DFT results

## L12 YPt3 (space group Pm-3m, #221)
PBEsol results
lattice constant a: 4.062 Å
density: 16.70 g/cm³
mean distance to the nearest neighbour: 2.872 Å
shortest distance from Pt to its first shell of neighbours: 2.872 Å
longest distance from Pt to its first shell of neighbours: 2.872 Å
experimental value: a = 4.069 Å (X-ray diffraction)

## wurtzite magnesium selenide, -1% biaxial strain in the (0001) plane
PBEsol results
lattice constant a: 4.177 Å
lattice constant c: 6.852 Å
density: 3.313 g/cm³
mean distance to the nearest neighbour: 2.558 Å
shortest distance from Se to its first shell of neighbours: 2.558 Å
longest distance from Se to its first shell of neighbours: 2.572 Å
experimental value: unstrained MgSe (hexagonal, P63mc): a = 4.145, c = 6.723 Å; unstrained MgSe (phase not stated): density 4.21 g/cm³

## calcium dicarbide-I (space group I4/mmm, #139)
r2SCAN results
lattice constant a: 3.872 Å
lattice constant c: 6.406 Å
density: 2.216 g/cm³
mean distance to the nearest neighbour: 1.695 Å
shortest distance from Ca to its first shell of neighbours: 2.576 Å
longest distance from Ca to its first shell of neighbours: 2.809 Å
experimental value: a = 3.89, c = 6.38 Å (I, tetragonal), density 2.2 g/cm³ (298 K)

## Al2 As1 P1 (space group P-4m2, #115), +1% biaxial strain in the (001) plane
PBEsol results
lattice constant a: 3.980 Å
lattice constant c: 5.512 Å
density: 3.040 g/cm³
mean distance to the nearest neighbour: 2.407 Å
shortest distance from As to its first shell of neighbours: 2.449 Å
longest distance from As to its first shell of neighbours: 2.449 Å

## half-Heusler magnesium silver antimonide
PBEsol results
lattice constant a: 6.470 Å
density: 6.229 g/cm³
mean distance to the nearest neighbour: 2.801 Å
mean distance from Sb to its 4 nearest neighbours: 2.801 Å

## zinc blende beryllium selenide
PBEsol results
lattice constant a: 5.129 Å
density: 4.331 g/cm³
mean distance to the nearest neighbour: 2.221 Å
shortest distance from Se to its first shell of neighbours: 2.221 Å
longest distance from Se to its first shell of neighbours: 2.221 Å
experimental value: a = 5.11 Å (zincblende), density 4.315 g/cm³ (sphalerite)

## MgZnO2 (space group P4/mmm), In substituting for Zn, under +3% of biaxial strain in the (001) plane, 1 in 8
PBE results
lattice constant a: 3.131 Å
lattice constant c: 4.276 Å
mean distance from the doped site to its 6 nearest neighbours: 2.221 Å
change in volume per atom: 2.256 %

## orthorhombic monostrontium ruthenate
PBEsol results
lattice constant a: 5.499 Å
lattice constant b: 7.797 Å
lattice constant c: 5.533 Å
density: 6.627 g/cm³
mean distance to the nearest neighbour: 2.074 Å
shortest distance from Ru to another atom: 1.980 Å
experimental value: a = 5.537, b = 7.852, c = 5.573 Å (300 K, neutron powder diffraction, on the paper's own axes), density 6.484 g/cm³ (orthorhombic)

## In1 N2 Sc1 (space group P4/nmm, #129)
r2SCAN results
lattice constant a: 3.245 Å
lattice constant c: 9.183 Å
density: 6.448 g/cm³
mean distance to the nearest neighbour: 2.249 Å

## Pb3S2Se (space group Immm), +0.75% uniaxial strain along [100]
PBEsol results
lattice constant a: 4.250 Å
lattice constant b: 5.976 Å
lattice constant c: 12.61 Å
density: 7.933 g/cm³
mean distance to the nearest neighbour: 2.959 Å
shortest distance from Pb to its first shell of neighbours: 2.949 Å

## Heusler ZrPd2Al
PBEsol results
lattice constant a: 6.385 Å
density: 8.447 g/cm³
mean distance to the nearest neighbour: 2.765 Å
experimental value: a = 6.406 Å (polycrystal, powder XRD)

## calcium difluoride (space group Fm-3m, #225)
PBEsol results
lattice constant a: 5.418 Å
density: 3.260 g/cm³
mean distance to the nearest neighbour: 2.346 Å
shortest distance from Ca to its first shell of neighbours: 2.346 Å
longest distance from Ca to its first shell of neighbours: 2.346 Å
experimental value: a = 5.45 Å, density 3.18 g/cm³ (CaF2 type)

## B2 ruthenium monoaluminide, at 12 GPa
PBEsol results
lattice constant a: 2.927 Å
density: 8.477 g/cm³
mean distance to the nearest neighbour: 2.535 Å
shortest distance from Al to its first shell of neighbours: 2.535 Å
longest distance from Al to its first shell of neighbours: 2.535 Å
change in volume: -4.776 %
experimental value: RuAl (Pm-3m) at ambient pressure: a = 2.992 Å (diffraction); RuAl (B2, Pm-3m) at ambient pressure: density 7.95 g/cm³

## Al1 B1 P1 Sb1 (space group P3m1, #156), at 9 GPa
PBEsol results
lattice constant a: 3.644 Å
lattice constant c: 6.190 Å
density: 4.444 g/cm³
mean distance to the nearest neighbour: 2.103 Å
shortest distance from P to its first shell of neighbours: 1.944 Å
longest distance from P to its first shell of neighbours: 1.944 Å

## Al1 In2 Sb3 (space group P3m1, #156)
PBEsol results
lattice constant a: 4.527 Å
lattice constant c: 11.08 Å
density: 5.251 g/cm³
mean distance to the nearest neighbour: 2.742 Å

## AlB2P2As (space group I-4m2), +0.5% uniaxial strain along [001]
PBEsol results
lattice constant a: 3.434 Å
lattice constant c: 15.28 Å
density: 3.418 g/cm³
mean distance to the nearest neighbour: 2.083 Å
shortest distance from As to its first shell of neighbours: 2.098 Å
longest distance from As to its first shell of neighbours: 2.098 Å

## Ag1 Cu1 In4 (space group I422, #97)
PBE results
lattice constant a: 6.870 Å
lattice constant c: 5.571 Å
density: 7.967 g/cm³
mean distance to the nearest neighbour: 2.887 Å
shortest distance between two atoms: 2.786 Å

## As1 B2 Sb1 (space group R3m, #160), at 4 GPa
PBEsol results
lattice constant a: 3.508 Å
lattice constant c: 17.23 Å
density: 5.921 g/cm³
mean distance to the nearest neighbour: 2.094 Å
shortest distance from As to its first shell of neighbours: 2.034 Å
longest distance from As to its first shell of neighbours: 2.125 Å

## WC-type molybdenum monophosphide, -0.75% uniaxial strain along [1-100]
PBEsol results
lattice constant a: 3.190 Å
lattice constant c: 3.178 Å
density: 7.488 g/cm³
mean distance to the nearest neighbour: 2.433 Å
shortest distance from P to its first shell of neighbours: 2.433 Å
longest distance from P to its first shell of neighbours: 2.437 Å
experimental value: unstrained MoP (WC type, P-6m2): a = 3.23, c = 3.2 Å; unstrained MoP (hexagonal, P-6m2): density 7.34 g/cm³ (298 K)

## cubic boron monoarsenide (space group F-43m, #216), +3.6% uniaxial strain along [111]
PBEsol results
lattice constant a: 4.825 Å
density: 5.074 g/cm³
mean distance to the nearest neighbour: 2.077 Å
shortest distance from B to its first shell of neighbours: 2.077 Å
longest distance from B to its first shell of neighbours: 2.127 Å
mean transverse strain: -0.336 %
experimental value: unstrained BAs (zincblende, F-43m): a = 4.772 Å, density 5.22 g/cm³ (300 K)

## rutile iridium(IV) oxide
r2SCAN results
lattice constant a: 4.487 Å
lattice constant c: 3.162 Å
density: 11.70 g/cm³
mean distance to the nearest neighbour: 1.959 Å
experimental value: a = 4.48, c = 3.14 Å (tetragonal), density 11.66 g/cm³ (tetragonal)

## cubic perovskite CsHgF3 (space group Pm-3m, #221)
r2SCAN results
lattice constant a: 4.597 Å
density: 6.675 g/cm³
mean distance to the nearest neighbour: 2.489 Å
shortest distance from F to its first shell of neighbours: 2.299 Å
longest distance from F to its first shell of neighbours: 2.299 Å
experimental value: a = 4.57 Å (diffraction)

## Nb2AlC MAX phase (space group P63/mmc), +3.6% uniaxial strain along [0001]
PBEsol results
lattice constant a: 3.063 Å
lattice constant c: 14.34 Å
density: 6.407 g/cm³
mean distance to the nearest neighbour: 2.360 Å
shortest distance from C to its first shell of neighbours: 2.173 Å
longest distance from C to its first shell of neighbours: 2.173 Å
experimental value: unstrained Nb2AlC (P63/mmc): a = 3.106 Å (powder, X-ray diffraction), density 6.5 g/cm³

## ε-FeSi-type nickel monosilicide
PBEsol results
lattice constant a: 4.477 Å
density: 6.424 g/cm³
mean distance to the nearest neighbour: 2.348 Å
experimental value: NiSi (orthorhombic, Pnma): density 5.92 g/cm³ (theoretical density)

## rutile germanium(IV) oxide (space group P4_2/mnm, #136), +1.5% biaxial strain in the (001) plane
PBEsol results
lattice constant a: 4.488 Å
lattice constant c: 2.858 Å
density: 6.037 g/cm³
mean distance to the nearest neighbour: 1.880 Å
shortest distance from Ge to its first shell of neighbours: 1.880 Å
longest distance from Ge to its first shell of neighbours: 1.952 Å
experimental value: unstrained GeO2 (rutile, P42/mnm): a = 4.39, c = 2.86 Å; unstrained GeO2 (tetragonal, P42/mnm): density 6.24 g/cm³

## B-diniobium pentoxide, Cl-on-O substitution (next to 3 Nb), 1 in 20
PBEsol results
lattice constant a: 12.98 Å
lattice constant b: 4.991 Å
lattice constant c: 5.631 Å
mean distance from the doped site to its 3 nearest neighbours: 2.444 Å
change in volume per atom: 5.434 %

## B2 ScRu (space group Pm-3m, #221)
PBEsol results
lattice constant a: 3.167 Å
density: 7.636 g/cm³
mean distance to the nearest neighbour: 2.742 Å
experimental value: a = 3.203 Å (experimental lattice constant quoted from earlier work), density 7.4 g/cm³ (B2)

## C2 Si1 Ti1 (space group P3m1, #156)
PBE results
lattice constant a: 3.193 Å
lattice constant c: 21.42 Å

## Cs1 La1 S2 (space group R-3m, #166)
PBEsol results
lattice constant a: 4.284 Å
lattice constant c: 23.79 Å
density: 4.425 g/cm³
mean distance to the nearest neighbour: 3.041 Å
mean distance from Cs to its 6 nearest neighbours: 3.497 Å
experimental value: a = 4.306, c = 24.08 Å (α-NaFeO2 type, X-ray diffraction)

## rock-salt TiN (space group Fm-3m)
PBEsol results
lattice constant a: 4.206 Å
density: 5.522 g/cm³
mean distance to the nearest neighbour: 2.103 Å
mean distance from Ti to its 6 nearest neighbours: 2.103 Å
experimental value: a = 4.239 Å (293 K), density 5.4 g/cm³ (cubic (fcc))

## Cd1 S2 Zn1 (space group R3m, #160)
PBEsol results
lattice constant a: 3.941 Å
lattice constant c: 19.56 Å
density: 4.581 g/cm³
mean distance to the nearest neighbour: 2.371 Å

## As4 S1 Se1 (space group P3m1, #156), Br-on-Se substitution (site 2 of 2), 1 in 6
rev-vdW-DF2 results
lattice constant a: 3.716 Å
lattice constant c: 21.83 Å
mean distance from the doped site to its 3 nearest neighbours: 2.917 Å
change in volume per atom: 1.583 %